Computed values

1. Gd2ZnS4 [Pc]: DFT-PBE density 5.42 g/cm³, energy above competing phases 56 meV/atom, cohesive energy 4.64 eV/atom
2. KGaSe2 [I-42d]: DFT-PBE magnetic moment 0.0 μB/atom
3. BaSr4 [R-3m]: DFT-r2SCAN lattice constant a 4.355 Å, lattice constant c 53.34 Å, density 2.774 g/cm³, mean distance to the nearest neighbour 4.311 Å
4. orthorhombic GeSe, 2D sheet, 2L: rev-vdW-DF2 (remark: doubtful) cleavage energy 0.5 J/m2
5. BiSbSe2I2 [P2_1/m]: r2SCAN+rVV10 density 6.31 g/cm³, energy above competing phases 2 meV/atom, cohesive energy 2.70 eV/atom
6. BaPd2S4 [P21/m]: r2SCAN+rVV10 density 5.17 g/cm³, energy above competing phases -19 meV/atom, cohesive energy 4.36 eV/atom
7. SnInTm6 [Fm-3m]: DFT-r2SCAN density 9.63 g/cm³, states at Fermi level 1.05 per eV per atom
8. CuMnTi2 [Fm-3m], double counting: fixed, kelvin: 600: PBEsol+DMFT at 600 K with a fixed double counting magnetic ions' share of the states at the poorer edge of the gap by DMFT, taken as 0 if there is no gap or a wide band sets it 0.0 %, mean lasting moment of the Mn atoms by DMFT 0.2 μB
9. ScKO2 [I-42d]: DFT-r2SCAN density 2.72 g/cm³, energy above competing phases 101 meV/atom, cohesive energy 5.56 eV/atom [experiment: ScKO2 (α-NaFeO2 type, R-3m): density 3.46 g/cm³ (powder)]
10. AlAsO4 [P21/c]: DFT-PBE density 4.91 g/cm³, cohesive energy 5.06 eV/atom [experiment: AlAsO4 (alarsite, P3121): density 3.32 g/cm³]
11. CsAu3S2 [P-3m1]: DFT-r2SCAN volume 30 Å³/atom [experiment: volume 28.11 Å³/atom (diffraction)]
12. PbMnO3 [P4mm]: r2SCAN+U volume 12 Å³/atom
13. Nb3Mg2Si3 [P6_3/mcm]: DFT-PBE formation energy -0.2 eV/atom
14. VKF3 [Pm-3m], at the lattice parameters of KMgF3: PBEsol+U calculated band gap 1.8 eV
15. AlNaTe2 [I-42d]: r2SCAN+rVV10 density 3.84 g/cm³, energy above competing phases 8 meV/atom, cohesive energy 3.27 eV/atom
16. CeCl2F6 [C2]: r2SCAN+rVV10 calculated band gap 0.9 eV
17. LuSbO3 [R-3]: MS2 electron effective mass 0.64 m_e
18. ZnTe grown at 1000 °C (anion share 0.98) with Li at a doping level of 10^20.7 cm⁻³: VASP (PBEsol) log10 of the holes per cm³ 20.35, log10 of the compensating charge per cm³ 19.48, supersaturation -0.0762 eV
19. hexagonal WC [P-6m2]: DFT-PBEsol resistivity times mean free path, ρλ (along c) 27.89 10⁻¹⁶ Ω m²
20. SrSiS3 [P2_1/c]: r2SCAN+rVV10 formation energy -1.4 eV/atom
21. TlSbS2 [R-3m]: vdW-DF-cx formation energy -0.4 eV/atom
22. In2Zn3Ge3N8 [Pc]: DFT-r2SCAN (remark: without LO-TO splitting) highest zone-center phonon 768 cm-1
23. antifluorite Mg2Sn [Fm-3m]: PET-OMAD-S (machine-learned potential) Poisson's ratio (Hill average) 0.292, longitudinal speed of sound in a polycrystal 4.533 km/s, transverse speed of sound in a polycrystal 2.455 km/s, elastic Debye temperature 277.1 K [experiment: Debye temperature 340 K (from elastic constants, from measured elastic constants)]
24. KBH4 [P6_3mc]: DFT-r2SCAN electronic permittivity 2.08, lowest optical vibration at Γ 67 cm⁻¹, highest vibration at Γ, with the longitudinal shift 2418 cm⁻¹
25. matlockite-type SrBrF: DD-r2SCANH with spin-orbit coupling excess of the least direct gap over the band gap by DD-r2SCANH 0.00 eV
26. BeV6Si [Pm-3]: DFT-PBE formation energy -0.2 eV/atom
27. SnHfS4 [I-4m2]: DFT-HSE06 calculated band gap 1.6 eV
28. Mo2AsN [P-6m2]: DFT-PBE density of states within about 0.2 eV of the Fermi level 0.554 states/eV per atom, mean Fermi velocity 4.513 10⁵ m/s
29. BeTe [F-43m], -2% [111] uniaxial strain: DFT-PBEsol bulk modulus 64 GPa [experiment: unstrained BeTe (F-43m): bulk modulus 66.8 GPa]
30. 1T-HfS2, 2D sheet, thickness 1 layer: optB88-vdW cleavage energy 0.4 J/m2
31. Cu2Ni3La [P6/mmm]: DFT-r2SCAN volume 14 Å³/atom
32. CoMnSe2 [P-4m2]: r2SCAN+rVV10 density 4.99 g/cm³, energy above competing phases 42 meV/atom, cohesive energy 4.04 eV/atom